Computed values

Task: estimate the PET-OMAD-S (machine-learned potential) result for a (0 0 1)-oriented rock-salt zirconium(IV) carbide surface (11.8 Å slab).
Answer: surface energy γ 1.8 J m-2
When ZrC (Fm-3m) is measured, the mean surface energy is 0.9 J/m².

Q: What does HSE06 give for MgBAsO4 [Pnma]?
A: The static dielectric constant κ is 7.

Task: estimate the r2SCAN result for PdAsS [Pca2_1].
Answer: volume per atom 18 Å³ per atom
As measured, PdAsS (P213) has a volume of 17.56 Å³/atom (diffraction).

Q: What does PBEsol give for half-Heusler TiPdGe (at 10 GPa)?
A: The min. optical phonon freq. at Γ (imag. as negative) is 232.2 1/cm, the κl,avg (300 K) is 37.35 W/m·K and the average lattice thermal conductivity of the isotopically pure crystal at 300 K is 39.71 W/m·K.

Task: estimate the r2SCAN+U result for CaCoF5 [C2/c].
Answer: theoretical density 3.24 g/cc and energy above the convex hull of competing phases -12 meV/atom

Task: estimate the PBE result for merenskyite (palladium ditelluride).
Answer: density of states within about 0.2 eV of the Fermi energy 0.492 states/eV per atom and average vF 6.321 10⁵ m/s

Q: What does r2SCAN give for dicalcium magnesium disilicate [P2_1/c]?
A: The formation energy per atom is -3.2 eV/atom.
As measured, Ca2MgSi2O7 (akermanite, P-421m) has a formation enthalpy of -3864.8 kJ/mol (298.15 K).

Task: estimate the r2SCAN result for MnCo2H3 [I4_1/amd].
Answer: theoretical density 7.29 g/cc, cohesive energy Ec 3.29 eV/atom and DOS at the Fermi level 0.275 per eV per atom

Task: estimate the r2SCAN result for BaPbW2O8 [I-4m2].
Answer: theoretical density 6.35 g/cc, energy above the convex hull of competing phases 56 meV/atom and cohesive energy Ec 6.05 eV/atom

Task: estimate the HSE06 result for barium nickel tetrafluoride [Cmc2_1].
Answer: formation energy per atom -3.3 eV/atom

Q: What does r2SCAN+rVV10 give for Sr2NCl [R-3m]?
A: The theoretical density is 4.11 g/cc, the energy above the convex hull of competing phases is -100 meV/atom and the cohesive energy Ec is 4.25 eV/atom.

Task: estimate the r2SCAN result for VNbCO [P3m1].
Answer: computed band gap Eg 0.0 eV

Task: estimate the PBEsol result for CoRhAl3 [P3m1] (remark: without LO-TO splitting).
Answer: highest-frequency Γ mode without LO–TO splitting 384 1/cm

Q: What does HSE06 give for TlAgCd2Se4 [I-4]?
A: The computed band gap Eg is 0.6 eV.

Q: What does r2SCAN give for KNaTa2O6 [R3]?
A: The magnetic moment is 0.0 μB/atom.

Q: What does vdW-DF give for CaMo2As2 [I4/mmm]?
A: The min. optical phonon freq. at Γ (imag. as negative) is 86.01 1/cm.

Task: estimate the r2SCAN result for BaAlBO4 [I-4].
Answer: theoretical density 4.14 g/cc and cohesive energy Ec 6.40 eV/atom

Q: What does PBE0@PBE give for rock-salt muriate of potash [Fm-3m] (at 4 GPa)?
A: The computed minimum vertical band gap is 7.923 eV.
In the lab, KCl (rock salt, Fm-3m) at ambient pressure shows a band gap of 8.7 eV (mostly low-temperature values).

Task: estimate the PBE result for ScZrPt [Fddd] (spin-restricted).
Answer: theoretical density 8.93 g/cc, cohesive energy Ec 6.08 eV/atom and DOS at the Fermi level 1.23 per eV per atom

Q: What does r2SCAN+rVV10 give for rock-salt lanthanum monotelluride [Fm-3m]?
A: The theoretical density is 6.56 g/cc, the energy above the convex hull of competing phases is -109 meV/atom, the cohesive energy Ec is 5.21 eV/atom and the DOS at the Fermi level is 0.69 per eV per atom.
In the lab, it shows a density of 6.68 g/cm³ (cubic, theoretical density).

Task: estimate the anisotropic Eliashberg theory in PBEsol result for ScAlB4 [P6/mmm].
Answer: critical temperature within the anisotropic Migdal–Eliashberg formalism 0.0 K

Q: What does r2SCAN+rVV10 give for dicopper selenide [P4_32_12]?
A: The computed band gap Eg is 0.2 eV.
In the lab, Cu2Se (phase not stated) shows a band gap of 1.23 eV.

Q: What does PBEsol give for gallium(III) antimonide-I?
A: The volume per atom is 29 Å³ per atom.

Task: estimate the r2SCAN result for LaTiN2 [Pmmn].
Answer: magnetic moment 0.0 μB/atom